Calculated properties

| crystal | space group | system | measured | functional | remark | result |
|---|---|---|---|---|---|---|
| LaIrO3 | Pnma | - | - | r²SCAN + SOC | - | r2SCAN+SOC band gap 1.02 eV |
| Na3ZrF7 | Cm | - | - | r²SCAN | - | nearest-neighbour bond length d(Zr–F) 2.05 Å; nearest-neighbour bond length d(Na–F) 2.24 Å |
| orthorhombic ordered CuTe0.5S0.5 | Cmc21 | at the lattice parameters of Ag2TeS | - | PET-OMAD-S (machine-learned potential) | doubtful: a control may not isolate what it is meant to, or may not be quite as described; without LO-TO splitting | highest optical phonon frequency at Γ 290 cm⁻¹ |
| tetragonal Sr2Pd3InGa4 | P-4m2 | - | - | r²SCAN | - | In quadrupolar coupling constant CQ (absolute value) 96.9 MHz; highest In NQR frequency 16.2 MHz |
| beta-gold monoselenide | - | - | - | r²SCAN + SOC | The undoped crystal's own electrons and holes change the coefficient by 10 μV/K or more up to 10²⁰ per cm³ at 300 K, up to 10²⁰ at 600 K and up to 10²⁰ at 900 K, and the second set's often at heavier doping and lower temperature too. Those values, of which some even have their sign reversed, hang on the overlap, and on giving electrons and holes the same relaxation time. r2SCAN can close a real gap. HSE06 gives these bands a gap of 0.15 eV | σ/τ (undoped, 300 K) 7.0 ×10¹⁸ per Ω m s; σ/τ (undoped, 600 K) 12 ×10¹⁸ per Ω m s; σ/τ (undoped, 900 K) 19 ×10¹⁸ per Ω m s |
| orthorhombic Cs2ZrSe3 | Cmcm | temp. 300 K | - | r²SCAN+rVV10 | - | median free path of the heat carriers 3.1 nm; median group velocity of heat-carrying phonons 1.7 km s⁻¹; median lifetime of the phonons responsible for heat conduction 1.3 ps |
| tetragonal BaTb2PdO5 | P4/mbm | (101) face, 4.3 Å thick layer | - | PBEsol | doubtful: the gap is so narrow that the bands may be crossed or inverted | theoretical Eg 0.0 eV |
| trigonal BaMg2Sb2 | P-3m1 | holes | - | HSE06 + SOC | - | S at carrier concentration 1e+18 cm⁻³ and T = 900 K 580 uV/K; S at carrier concentration 1e+19 cm⁻³ and T = 900 K 392 uV/K; S at carrier concentration 1e+20 cm⁻³ and T = 900 K 208 uV/K; S at carrier concentration 1e+21 cm⁻³ and T = 900 K 84 uV/K |
| tetragonal AgBiF4 | I41/amd | - | - | r²SCAN shifted to the HSE06 gap + SOC | - | index of refraction at 589 nm for light polarized perpendicular to the c-axis 1.82; refractive index along the c axis at 589 nm 1.83 |
| Bi2TeO6 | Cmce | - | - | r²SCAN | - | bismuth electric field gradient (Vzz) -30.1 ×10²¹ V/m²; bismuth electric field gradient (EFG) asymmetry parameter 0.12; Bi quadrupolar coupling constant CQ (absolute value) 307 MHz; highest Bi NQR frequency 51.2 MHz; tellurium electric field gradient (Vzz) -26.7 ×10²¹ V/m²; tellurium electric field gradient (EFG) asymmetry parameter 0.00 |
| rhombohedral magnesium carbodiimide (MgCN2) | R-3m | - | - | r²SCAN+rVV10 | - | largest principal value of the r2SCAN BTE lattice thermal conductivity tensor at 300 K 27.75 W/(m K) |
| monoclinic LaTiSiO5 | C2/c | - | - | r²SCAN+U | - | conduction-band effective mass at 4° from the c axis 0.89 m₀; CB effective mass me* at 4° from the a* direction 4.8 m₀; me* along b 8.8 m₀ |
| Rb2InRhO4 | P-3m1 | - | - | r²SCAN | - | energy above the hull (EAH) 8 meV per atom; cohesive energy of the solid 4.04 eV/atom; ρ 6.51 g/cm3 |
| tetragonal CaPd2As2 | P4/nmm | - | - | r²SCAN | - | average QTAIM atomic volume of Ca 14.1 Å3; average QTAIM atomic volume of Pd 20.0 Å3; average QTAIM atomic volume of As 20.7 Å3 |
| trigonal CsKCeF6 | P-31c | - | - | r²SCAN | - | theoretical direct gap Eg^dir 3.58 eV |
| Ag(001) coating on PtSi(210) | - | - | - | r²SCAN+rVV10 | - | work of separation (WoS) 2.06 J/m2; effective work of adhesion min(W_sep, 2γ_metal) 2.06 J/m2; Young contact angle θY 54 °; equilibrium interfacial distance d0 1.75 Å |
| massicot (plumbous oxide) | - | - | - | r²SCAN+rVV10 with HSE06 band edges | - | p-type Fermi-level pinning energy relative to the valence band maximum 0.65 eV; n-type Fermi-level limit below the conduction band edge -0.04 eV |
| TlVO2(SO4)·3H2O | P21 | holes | - | r²SCAN + SOC | The holes are so heavy that they may hop rather than move in bands, which the calculation assumes | S at carrier concentration 1e+18 cm⁻³ and T = 900 K 798 uV/K; S at carrier concentration 1e+19 cm⁻³ and T = 900 K 599 uV/K; S at carrier concentration 1e+20 cm⁻³ and T = 900 K 400 uV/K; S at carrier concentration 1e+21 cm⁻³ and T = 900 K 196 uV/K |
| orthorhombic Ca4N2S | Cmcm | - | - | r²SCAN | - | rms displacement of S along the a axis at 298 K 0.081 Å; u_rms(S) along b at 298 K 0.093 Å; rms displacement of S along c at 298 K 0.109 Å |
| trigonal Fr3Lu(PO4)2 | P-3m1 | barium replacing francium, 2d site at (1/3, 2/3, 0.23), at the chemical potential limit minimizing the defect formation energy | - | r²SCAN with HSE06 band edges | further charges may be stable | defect formation energy with EF halfway between the VBM and CBM -0.08 eV |
| orthorhombic TiBrCl3 | Pmn21 | - | - | r²SCAN | - | r2SCAN gap without SOC 3.13 eV |
| triclinic CuZn3InS5 | P1 | lithium replacing zinc, 1a site at x = 0.99, y = 0.4, z = 0.79, growth conditions giving the lowest defect formation energy | - | r²SCAN with HSE06 band edges | - | defect formation energy with EF halfway between the VBM and CBM -0.03 eV |
| GdFeO3 | Pnma | - | a = 5.596, b = 7.656, c = 5.335 Å (powder XRD, on the paper's own axes) | optB88-vdW | - | cell length a 5.667 Å; lattice parameter b 7.653 Å; unit-cell parameter c 5.335 Å |
| monoclinic Zn2MnSe3 | Cc | - | - | r²SCAN | - | bulk modulus B0 61 GPa |
| orthorhombic BaNi2HfO6 | Pmma | - | - | r²SCAN+U | the magnetic order is undecided | net magnetization 0.2 μ_B/atom |
| orthorhombic CaTi2O5 | Pbam | nitrogen replacing oxygen, Wyckoff position 4h (0.16, 0.07, 0.5), at the chemical potential limit most favourable to the defect | - | r²SCAN with HSE06 band edges | further charges may be stable | defect formation energy with EF halfway between the VBM and CBM 2.03 eV |
| monoclinic Mn2P4O13 | P21/c | - | - | r²SCAN+U | - | energy above the hull (EAH) 10 meV per atom; ρ 3.13 g/cm3 |
| Te(10-10) on a GeSe(100) substrate | - | - | - | r²SCAN+rVV10 | - | work of interfacial separation 0.32 J/m2; minimum interfacial distance 3.42 Å; interfacial dipole 0.02 eV |
| tetragonal Pd2CuIn | I4/mmm | - | - | r²SCAN | - | Re(ε) at 633 nm -5.8; imaginary permittivity ε″ at 633 nm 14 |
| rutile germanium(IV) oxide | - | germanium–oxygen divacancy | - | HSE06 | the host may rearrange around v_Ge–v_O(+1); v_Ge–v_O can rearrange into a lower defect; the host may rearrange around v_Ge(-1); v_Ge can rearrange into a lower defect | pair binding energy for v(Ge)⁻ + v(O)²⁺ → (v(Ge)–v(O))⁺ (energy cost of separating the pair) 3.04 eV |
| monoclinic ammonium heptafluoroprotactinate(V) ((NH4)2PaF7) | P21/c | - | - | r²SCAN+rVV10 | - | electron effective mass me* along the a direction 19 m₀ |
| orthorhombic SrTaO3 | Pnma | temp. 300 K | - | r²SCAN | metallic, and in good metals electrons carry most of the heat; the lattice part leaves out scattering by electrons, so may be too high | κL along a in a single 100 nm grain 5.2 W/(m K); phonon thermal conductivity in the b direction inside one 100 nm grain 5.4 W/(m K); lattice thermal conductivity κL of an individual 100 nm crystallite along the c axis 5.2 W/(m K) |